ScGa2N3 (Imm2) was studied in PBEsol, where its mean atomic volume equals 12.3 Å^3/atom. Within r²SCAN+D3(BJ), CSe2 (No. 64) (at 6 gigapascals) is found to have a mean atomic volume of 20.9 Å^3/atom. Within r2SCAN, CuScSnS3 (No. 62) is found to have a mean atomic volume of 20.9 Å^3/atom. Within r2SCAN, CaRhSiN (No. 129) is found to have a mean atomic volume of 15.6 Å^3/atom. Within r2SCAN, YScInGa (No. 99) is found to have a mean atomic volume of 22.5 Å^3/atom. Within HSE06, Ba2MgSeO6 (No. 225) is found to have a mean atomic volume of 12.5 Å^3/atom. C11H15CrN2O10 (C2/c) was studied in r²SCAN+rVV10, where its mean atomic volume equals 9.0 Å^3/atom. Within PBEsol, YZr2Au3 (No. 123) is found to have a mean atomic volume of 20.4 Å^3/atom. In experiments on Cs3Cu2I5 (Pnma), the volume is 42.57 Å³/atom (diffraction). Cs3Cu2I5 (No. 62) was studied in r2SCAN, where its mean atomic volume equals 43.6 Å^3/atom. Li4OBr2 (I4/mmm) (+2% biaxial strain in the (110) plane) was studied in r2SCAN, where its mean atomic volume equals 15.4 Å^3/atom. Within r2SCAN, Mg6CrS8 (No. 225) is found to have a mean atomic volume of 18.3 Å^3/atom. Within r²SCAN+rVV10, Na2AgSnCl6 (No. 146) is found to have a mean atomic volume of 24.8 Å^3/atom. BeCdZn2Te4 (No. 8) was studied in PBEsol, where its mean atomic volume equals 27.8 Å^3/atom. Within MACE-MPA-0 (machine-learned potential), Ti2Nb2Ge3 (No. 166) (remark: doubtful: it relaxed to a cell whose proportions differ from the given one's by over 8%) is found to have a mean atomic volume of 17.8 Å^3/atom. A substitutionally disordered alloy of MgTe0.625Se0.375 (No. 186) was studied in r²SCAN+rVV10, where its mean atomic volume equals 30.4 Å^3/atom. BaLa4Sb5 (Immm) was studied in r²SCAN+rVV10, where its mean atomic volume equals 36.3 Å^3/atom. Within r2SCAN, MnTi2Te4 (C2/m) is found to have a mean atomic volume of 25.5 Å^3/atom. Within r2SCAN, Ca4MgAg5 (No. 123) is found to have a mean atomic volume of 23.6 Å^3/atom. AgTi4S8 (No. 216) was studied in r2SCAN, where its mean atomic volume equals 20.0 Å^3/atom. Within PBEsol, Cs4AuBr3 (No. 65) is found to have a mean atomic volume of 46.4 Å^3/atom. Within r²SCANh, Bi15InO24 (P1) is found to have a mean atomic volume of 18.0 Å^3/atom. Mg7Sb (No. 187) was studied in HSE06, where its mean atomic volume equals 22.9 Å^3/atom. CaAg3 (No. 166) was studied in r2SCAN, where its mean atomic volume equals 21.3 Å^3/atom. ScSnF7 (No. 14) was studied in r2SCAN, where its mean atomic volume equals 13.0 Å^3/atom.